Q: What does r2SCAN+U give for monoclinic Cu2NiF6 (P2_1/c, #14)?
A: The E_form is -1.98 eV atom⁻¹.

Experimentally, unstrained AlN (2H, P63mc) has a thermal conductivity of 2.85 W/(cm K), or 285 W/(m K). Experimentally, unstrained AlN (hexagonal, P63mc) has a thermal conductivity of 285 W/(m K). Experimentally, unstrained AlN (wurtzite, P63mc) has a thermal conductivity of 2.5 W/(cm K) (single crystal, 300 K).
Task: estimate the PBEsol result for wurtzite AlN (+1% uniaxial strain along [11-20]).
Answer: lowest q = 0 optical phonon frequency ν_opt (minus sign if imaginary) 234.2 1/cm, lattice thermal conductivity (κxx + κyy + κzz)/3 at 300 K 296.0 W m-1 K-1, lattice contribution to the thermal conductivity normal to the c axis at 300 K 307.0 W m-1 K-1, lattice thermal conductivity parallel to c (300 K) 274.0 W m-1 K-1 and Tr(κL)/3 at 300 K with zero isotopic mass variance 296.3 W m-1 K-1

Task: estimate the r2SCAN result for perovskite CaZrS3 (Pnma, #62).
Answer: bulk elastic modulus 75 GPa

Q: What does r2SCAN+U give for orthorhombic Ag2Fe3O2F7 (Ima2, #46)?
A: The E_form is -1.95 eV atom⁻¹.

Q: What does PBEsol give for tetragonal HfRhCoAl (P4mm, #99) (on the lattice of TiRhCoAl)?
A: The bulk resistivity at room temperature is 24.9 micro-ohm cm.

Task: estimate the r2SCAN result for trigonal Li2Pd3Ag (P-3m1, #164).
Answer: E_form -0.29 eV atom⁻¹

Task: estimate the r2SCAN+rVV10 result for portlandite (Ca(OH)2).
Answer: Fröhlich polaron coupling constant αe of conduction-band electrons 2.66, large electron polaron binding energy 190.0 meV, Fröhlich coupling constant for holes 5.46, Eb of the large hole polaron 406.1 meV, static relative permittivity εs entering the polaron model 9.2 and average LO phonon energy 69 meV

Task: estimate the r2SCAN result for Heusler Ru2NbGa (Fm-3m).
Answer: mass per unit volume 10.38 g/cm³, E_hull (compound itself excluded from the hull) -202 meV atom⁻¹, cohesive energy of the solid 6.05 eV atom⁻¹ and DOS at EF 0.04 per eV per atom

Task: estimate the r2SCAN+rVV10 result for rhombohedral LaGaSe2 (R-3m, #166).
Answer: static dielectric constant ε0 29.6

Q: What does PBEsol with the coupling to phonons give for beta-tin-type InSb (I-4m2)?
A: The Sommerfeld coefficient is 3.79 mJ/(mol K²).

Experiment gives CoAl (Pm-3m) a band gap of 0 eV (metallic, no gap).
Task: estimate the MS2 result for B2 CoAl (Pm-3m).
Answer: calculated band gap Eg 0.00 eV

Q: What does r2SCAN give for Lu2Os3Al (P63/mmc) (no spin)?
A: The E_form is -0.48 eV atom⁻¹.

Q: What does r2SCAN give for a 0.3% compressively strained Mo(100)/MgO/MnO/MgO heterostructure?
A: The φ is 2.09 eV, the ordering energy E_ord is 63.9 meV, the film stress–thickness product is 6.54 N/m and the separation work is 2.53 J/m².

Task: estimate the r2SCAN+U result for orthorhombic Mo2O5 (Fddd, #70).
Answer: largest atom-resolved magnetic moment 1.09 Bohr magnetons, Js 0.00 T and energy of the lowest non-ferromagnetic order relative to the ferromagnetic state -6 meV per magnetic atom

Task: estimate the r2SCAN result for SrCa2SiH2 (Pnma).
Answer: mass per unit volume 2.51 g/cm³ and cohesive energy of the solid 3.13 eV atom⁻¹

Q: What does r2SCAN give for tetragonal ThRh2B2C (I4/mmm, #139)?
A: The net spin moment is 0.00 μB/atom.

Q: What does HSE06 give for orthorhombic Li2ZnO2 (Fdd2, #43)?
A: The calculated band gap Eg is 4.23 eV.

Task: estimate the r2SCAN result for monoclinic Cs2NaSc3Hf2S10 (Cm, #8).
Answer: electronic dielectric constant 5.08

Measurements on La (Fm-3m) at ambient pressure find a volume of 37.13 Å³/atom (diffraction).
Task: estimate the r2SCAN+SOC result for hcp La (at 4 GPa).
Answer: mean atomic volume 32.8 Å³/atom

Task: estimate the r2SCAN result for MgCoGe (P4/nmm) (no spin).
Answer: mass per unit volume 5.69 g/cm³, cohesive energy of the solid 3.65 eV atom⁻¹ and DOS at EF 0.427 per eV per atom

Q: What does r2SCAN give for rhombohedral Ti2ON (R-3m, #166)?
A: The mass per unit volume is 5.39 g/cm³, the E_hull (compound itself excluded from the hull) is 39 meV atom⁻¹, the cohesive energy of the solid is 6.58 eV atom⁻¹ and the DOS at EF is 0.41 per eV per atom.

Q: What does Boltzmann equation in r2SCAN give for monoclinic LiBaLuS3 (C2/m, #12)?
A: The off-diagonal fraction κOD/κL at 300 K (BTE, r2SCAN) is 8 %, the average lattice thermal conductivity at 300 K (r2SCAN) is 2.7 W m-1 K-1, the lattice thermal conductivity anisotropy ratio κ_max/κ_min at 300 K (BTE, r2SCAN) is 1.76, the minimum principal component of κph(300 K) from the BTE at the r²SCAN level is 2.01 W m-1 K-1 and the mean ratio of phonon line width to phonon frequency at 300 K (DFT-BTE, r2SCAN) is 4.7 %.

Task: estimate the r2SCAN result for orthorhombic TaMn6Ir6 (Cmmm, #65).
Answer: largest atom-resolved magnetic moment 3.74 Bohr magnetons, Js 0.01 T, Fermi-level spin polarization magnitude 14 % and energy of the lowest non-ferromagnetic order relative to the ferromagnetic state -422 meV per magnetic atom

Task: estimate the LAK result for trigonal GeSi3C3Sn (P3m1, #156).
Answer: density of states N(E) averaged over approximately EF ± 0.4 eV 0.114 states/eV per atom